{"compound": "CsNbBr3", "space_group": "P63/mmc, hexagonal", "system": "u: 3.7, double counting: following, kelvin: 600", "method": "PBEsol+DMFT at 600 K with U = 3.7 eV", "magnetic-ion contribution to the states at the poorer edge of the DMFT gap (0 if there is no gap or a wide band sets it) [%]": 0.0}
{"compound": "ScW4B5", "space_group": "Cmcm", "method": "DFT (r2SCAN)", "formation enthalpy [eV/atom]": -0.47}
{"compound": "Ag2Te", "space_group": "I4132, cubic", "measured": "Ag2Te (P21/c): cohesive energy 2.82 eV per atom (heats of formation); Ag2Te (hessite, orthorhombic, P21/c): density 8.35 g/cm³ (calculated from X-ray cell)", "method": "DFT-PBE", "density [g/cm3]": 1.38, "E_coh [eV/atom]": 2.31}
{"compound": "fluorite-type AuIn2", "system": "ε_biax = +0.8% in the (001) plane", "measured": "unstrained AuIn2 (Fm-3m): volume 22.91 Å³/atom (diffraction)", "method": "DFT-PBEsol", "average volume per atom [Å³/atom]": 23.5}
{"compound": "NiV2O6", "space_group": "C2/c", "method": "r2SCAN+U", "computed smallest direct band-gap energy E_g,dir [eV]": 2.98}
{"compound": "KCuTe", "space_group": "P63/mmc, hexagonal", "method": "DFT-PBE", "formation enthalpy [eV/atom]": -0.59}
{"compound": "ThRh2B2C", "space_group": "I4/mmm, tetragonal", "method": "DFT (r2SCAN)", "ρ_ph(300 K) along the best-conducting direction (r2SCAN) [μΩ·cm]": 11.67, "ρ_max/ρ_min over crystal directions in r2SCAN": 1.23, "Ziman resistivity ρ_e-ph at T = 77 K (r²SCAN) [μΩ·cm]": 1.71, "r2SCAN relative temperature coefficient of the electron-phonon resistivity, d(ln ρ)/dT, at 300 K [% per K]": 0.414, "Drude momentum relaxation time at T = 300 K calculated with r²SCAN [fs]": 19.1, "r2SCAN plasma frequency [eV]": 4.39}
{"compound": "BaH3BO4", "space_group": "R3, rhombohedral", "method": "r2SCAN+rVV10", "rigidity modulus [GPa]": 23, "Young's modulus E [GPa]": 62}
{"compound": "Sc2In", "space_group": "P63/mmc, hexagonal", "method": "DFT (r2SCAN)", "min. optical phonon freq. at Γ (imag. as negative) [cm⁻¹]": 72.24, "phonon-limited basal-plane resistivity at 300 K [μΩ·cm]": 96.66, "c-axis electron-phonon resistivity at 300 K [μΩ·cm]": 38.77, "EPC constant λ": 0.394, "electron mean free path at 300 K [nm]": 2.677}
{"compound": "Ga4PN3", "space_group": "P-43m, cubic", "method": "PET-MAD-S 1.6 (machine-learned potential)", "min. optical phonon freq. at Γ (imag. as negative) [cm⁻¹]": 157.1}
{"compound": "rock-salt SrO", "space_group": "Fm-3m", "measured": "electronic permittivity 3.46 (rocksalt)", "method": "DFT (r2SCAN)", "high-frequency dielectric constant ε_∞ (r2SCAN)": 3.52}
{"compound": "Bi2AsS2", "space_group": "C2/m, monoclinic", "method": "DFT (r2SCAN)", "average electron effective mass [m₀]": 0.24}
{"compound": "AgSbP2S6", "space_group": "P21", "method": "r2SCAN+rVV10", "density [g/cm3]": 3.66, "energy above the convex hull of competing phases [meV/atom]": 8, "E_coh [eV/atom]": 3.44}
{"compound": "KRbAu2", "space_group": "Fm-3m, cubic", "system": "(110) facet, t_film = 8.7 Å", "method": "hybrid DFT (HSE06)", "computed band gap [eV]": 0.95}
{"compound": "TaAg3", "space_group": "Pm-3m", "method": "MACE-MPA-0 (machine-learned potential)", "average volume per atom [Å³/atom]": 18.2}
{"compound": "LaHfAsTe2", "space_group": "Cmcm, orthorhombic", "method": "a learned potential, on a structure that the potential relaxed and DFT didn't", "V_MLIP (MLIP-relaxed geometry, not DFT-relaxed) [Å³/atom]": 28.04, "MLIP formation energy (MLIP-relaxed structure, no DFT relaxation) [eV/atom]": -1.303, "machine-learned force field energy above the hull of competing phases (MLFF-optimised geometry, not optimised by DFT) [meV/atom]": 149}
{"compound": "Rb2Zn3S4", "space_group": "Ibam, orthorhombic", "method": "hybrid DFT (HSE06)", "average volume per atom [Å³/atom]": 24.6}
{"compound": "matlockite-type BiOBr", "measured": "band gap 2.64 eV (PbFCl type)", "method": "DD-r2SCANH with spin-orbit coupling", "computed band gap [eV]": 3.13}
{"compound": "CaPbTi2O6", "space_group": "Pmc21, orthorhombic", "method": "r2SCAN+rVV10", "dn_avg/dP [10⁻³ per GPa]": 9.57, "stress-optical constant C_max [per TPa]": 23.3, "highest AO figure of merit for longitudinal acoustic waves [10⁻¹⁵ s³/kg]": 25.14, "highest value of the Brillouin figure n⁷p²/(ρv) [10⁻⁹ m² s/kg]": 1045.6}
{"compound": "Ca4ZrO6", "space_group": "C2/m", "method": "r2SCAN+rVV10", "density [g/cm3]": 3.69, "energy above the convex hull of competing phases [meV/atom]": 77, "E_coh [eV/atom]": 6.28}
{"compound": "Rb2CdCl4", "space_group": "I4/mmm", "system": "(100) surface, 7.8 Å film", "method": "DFT-PBE", "VBM depth below vacuum [eV]": 6.06}
{"compound": "C40 VSi2", "space_group": "P6222, hexagonal", "system": "(0001) facet, t_film = 6.3 Å", "measured": "bulk VSi2 (P6222): band gap 0 eV (a metal, no gap)", "method": "DFT-PBEsol", "computed band gap [eV]": 0.00}
{"compound": "Mn2Zn2N", "space_group": "P4/mmm, tetragonal", "method": "DFT (r2SCAN)", "magnetic moment [μB/atom]": 0.00}
{"compound": "RhIn6", "space_group": "Pmn21, orthorhombic", "method": "DFT (r2SCAN)", "formation enthalpy [eV/atom]": -0.22}
{"compound": "vacancy-ordered double perovskite Cs2WCl6", "measured": "volume 29.87 Å³/atom (293 K, diffraction)", "method": "DFT-PBEsol", "average volume per atom [Å³/atom]": 28.9}
{"compound": "body-centered cubic Nb", "measured": "density 8.57 g/cm³ (bc cubic, 293 K), cohesive energy 172.5 kcal/mol (heat of atomization)", "method": "DFT-PBE", "density [g/cm3]": 8.50, "E_coh [eV/atom]": 6.99, "DOS at E_F [per eV per atom]": 1.51}
{"compound": "ThCl4", "space_group": "I422", "method": "hybrid DFT (HSE06)", "computed band gap [eV]": 4.10}
{"compound": "ScInN2", "space_group": "P3m1, trigonal", "method": "DFT-PBEsol", "remark": "without LO-TO splitting", "highest optical phonon frequency at Γ [cm⁻¹]": 561}
{"compound": "α′-Ag3In", "system": "under 5 GPa pressure", "method": "DFT (LDA)", "remark": "doubtful", "N(E) within ~0.2 eV of E_F [states/eV per atom]": 0.272}
{"compound": "Ni3MnO4", "space_group": "R-3m", "method": "PBEsol, harmonic", "PBEsol frequency of the lowest zone-center optical mode (imaginary given as negative) [cm⁻¹]": 111, "PBEsol wavenumber of the highest mode at q = 0 with no LO-TO correction [cm⁻¹]": 429, "lowest phonon frequency at cell-doubling q-points (PBEsol, negative if imaginary) [cm⁻¹]": 56, "PBEsol frequency of the most unstable phonon mode (negative, or 0 if no mode is unstable) [cm⁻¹]": 0, "highest phonon frequency calculated with PBEsol [cm⁻¹]": 434, "PBEsol mean phonon frequency ⟨ω⟩ [cm⁻¹]": 266}
{"compound": "MoBe12", "space_group": "I4/mmm, tetragonal", "method": "DFT (r2SCAN)", "average volume per atom [Å³/atom]": 8.4}
{"compound": "Cr3Mn2ZnSi9", "space_group": "C2, monoclinic", "method": "DFT (r2SCAN)", "density [g/cm3]": 5.60, "energy above the convex hull of competing phases [meV/atom]": 67, "E_coh [eV/atom]": 4.21}